Formula  Symmetry  System  experimental value  Functional  Remark  Result
Hg2Cd3Se4Te  Imm2  +2% biaxial strain in the (100) plane  -  Stillinger-Weber (force field)  -  strain energy Es 6.238 meV per atom; mean in-plane stress σ∥ (positive = tensile) 1.704 GPa
Ta5Nb4  Fmmm  uniaxial strain ε = -1.5% along [010]  -  hybrid DFT (HSE06)  -  calculated band gap 0.00 eV
P63/mcm Nb5N6(0001) on F-43m InSb(111)A  -  -  -  r2SCAN+rVV10  this method failed a lab check: work of separation  separation work 1.46 J m-2
La3PdAu2Hg2In  Amm2  -  -  DFT (r2SCAN)  -  Pd-site Vzz 0.83 ×10²¹ V/m²; modulus of the palladium nuclear quadrupole coupling e²Qq/h 13.3 MHz; Pd NQR frequency ν_NQR (highest line) 3.98 MHz; In-site Vzz 3.31 ×10²¹ V/m²; In quadrupolar asymmetry parameter ηQ 0.29
CaMg2BiP  P3m1  -  -  r2SCAN and r2SCAN+rVV10  -  max. EO coefficient rij 2.79 pm/V; max. electro-optic FOM (n³r) 76.1 pm/V; maximum electro-optic figure of merit n³r/ε (ε along the field) 4.52 pm/V
α-quartz SiO2  P3_221  vacancy–carbon complex (VO–CSi)  -  hybrid DFT (HSE06)  -  net spin moment at charge -1 1 μ_B; net spin moment at charge -2 0 μ_B
wurtzite GaN  P63mc  As on N's site next to Ca on Ga's site  -  DFT (r2SCAN)  As_N–Ca_Ga can rearrange into a lower defect  association energy (As_{N}^+ + Ca_{Ga}^0 -> (As_{N}-Ca_{Ga})^+, energy cost of separating the pair) 0.29 eV; association energy (As_{N}^0 + Ca_{Ga}^0 -> (As_{N}-Ca_{Ga})^0, energy cost of separating the pair) 0.27 eV; association energy (As_{N}^0 + Ca_{Ga}^- -> (As_{N}-Ca_{Ga})^-, energy cost of separating the pair) -0.39 eV
CuIn2PSe2  I-4m2  -  -  r2SCAN + spin-orbit coupling  The undoped crystal's own electrons and holes change the coefficient by 10 μV/K or more up to 10¹⁸ per cm³ at 300 K, up to 10¹⁹ at 600 K and up to 10²⁰ at 900 K, and the second set's often at heavier doping and lower temperature too. Those values, of which some even have their sign reversed, hang on the gap, and on giving electrons and holes the same relaxation time. r2SCAN usually makes a gap too narrow  intrinsic Seebeck coefficient along the a axis at 600 K -91 μV K⁻¹; intrinsic Seebeck coefficient along the a axis at 900 K -70 μV K⁻¹; intrinsic c-axis thermopower at 600 K -119 μV K⁻¹; intrinsic c-axis thermopower at 900 K -110 μV K⁻¹
WCo2Rh  Amm2  -  -  DFT (r2SCAN)  -  largest local spin moment inside an integration sphere 1.47 μ_B
PdPt5Cu4  P4/mmm  -  -  DFT (r2SCAN)  -  imaginary dielectric function ε2 (interband only) at 0.5 eV 76; imaginary dielectric function ε2 (interband only) at 0.75 eV 50; imaginary dielectric function ε2 (interband only) at 1 eV 39; imaginary dielectric function ε2 (interband only) at 1.25 eV 32; imaginary dielectric function ε2 (interband only) at 1.5 eV 25; imaginary dielectric function ε2 (interband only) at 2 eV 18
Na2LiCeF8  P2/m  -  -  DFT (r2SCAN)  -  E_hull 56 meV per atom; E_coh per atom 4.40 eV/atom; ρ_calc 3.68 g/cm^3
Ag2HgSnTe2Se2  C2  -  -  r2SCAN + spin-orbit coupling  The undoped crystal's own electrons and holes change the coefficient by 10 μV/K or more up to 10¹⁹ per cm³ at 300 K, up to 10¹⁹ at 600 K and up to 10²⁰ at 900 K, and the second set's often at heavier doping and lower temperature too. Those values, of which some even have their sign reversed, hang on the gap, and on giving electrons and holes the same relaxation time. r2SCAN usually makes a gap too narrow. HSE06 gives these bands a gap of 0.32 eV  undoped σ/τ along the least conducting axis at 300 K 0.20 ×10¹⁸ per Ω m s; undoped σ/τ along the least conducting axis at 600 K 0.98 ×10¹⁸ per Ω m s; undoped σ/τ along the least conducting axis at 900 K 2.5 ×10¹⁸ per Ω m s
BaTi2AlO6  Cm  neutral fluorine interstitial (F_{i}), supercell of 30 atoms  -  DFT (PBEsol)  -  DOS near EF (about ±0.4 eV) 0.321 states/eV per atom; spin polarisation near the Fermi level 48.67 %; total spin moment per cell 1.993 μ_B; largest atomic spin magnetic moment 0.399 μ_B
Ta4Co4Si7  I4/mmm  -  -  DFT (r2SCAN)  -  volume 12.8 A^3/atom
Nb5Ga  P2/m  +1.5% uniaxial strain along [100], other dimensions held  -  MACE-MPA-0 (machine-learned potential)  -  lowest q = 0 optical phonon frequency ν_opt (minus sign if imaginary) 83.69 cm-1
SbO2  Pna2_1  -  band gap = 3.26 eV (powder, UV-vis absorption at room temperature)  r2SCANh  -  calculated minimum vertical gap between the valence and conduction bands 3.41 eV